Simulation summary

| Crystal | Symmetry | Case | Method | Remark | Highest Γ-point phonon frequency [cm-1] | experimental value |
|---|---|---|---|---|---|---|
| AlMn2B2 MAB phase | Cmmm | uniaxial strain ∥ [100]: +2%, transverse dimensions constant | r2SCAN | without LO-TO splitting | 886 | - |
| WN | P6_3mc | - | MACE-MPA-0 (machine-learned potential) | doubtful; without LO-TO splitting | 650 | - |
| MgCsSb | P4/nmm | - | r2SCAN+rVV10 | without LO-TO splitting | 259 | - |
| Al5CoY | P4/mmm | - | HSE06 | without LO-TO splitting | 396 | - |
| Al12V | Im-3 | - | PBEsol | without LO-TO splitting | 338 | - |
| LiNaTe | P-62m | - | PBEsol | without LO-TO splitting | 344 | - |
| Ga | R-3m | pressure: 3 GPa | HSE06 | without LO-TO splitting | 305 | Ga (Cmce) at ambient pressure: highest zone-centre phonon = 246 cm⁻¹ (Raman scattering) |
| Ga3As2Sb | Cm | - | CHGNet 0.3.0 (machine-learned potential) | without LO-TO splitting | 153 | - |
| Ga2AgS3I | Cm | - | PET-MAD-S 1.6 (machine-learned potential) | without LO-TO splitting | 355 | - |
| GdLiSe2 | R-3m | - | r2SCAN | without LO-TO splitting | 245 | - |
| NaAsS2 | C2/c | - | PET-OMat-S (machine-learned potential) | without LO-TO splitting | 358 | - |
| Ta6C5 | C2/m | +2% (001) biaxial strain, out-of-plane dimension fixed | r2SCAN | without LO-TO splitting | 711 | - |
| w-AlN | - | -3.6% biaxial strain parallel to (10-10) | PBEsol | without LO-TO splitting | 755 | AlN (F-43m): highest zone-centre phonon = 646 cm⁻¹ (film, infrared spectroscopic ellipsometry) |
| CdPbSe2 | P-4m2 | - | rVV10+SOC | without LO-TO splitting | 167 | - |
| Ni2PtSi4 | R-3m | - | PBEsol | without LO-TO splitting | 382 | - |
| AlS | P6_3/mmc | pressure: 6 GPa | rVV10 | without LO-TO splitting | 517 | - |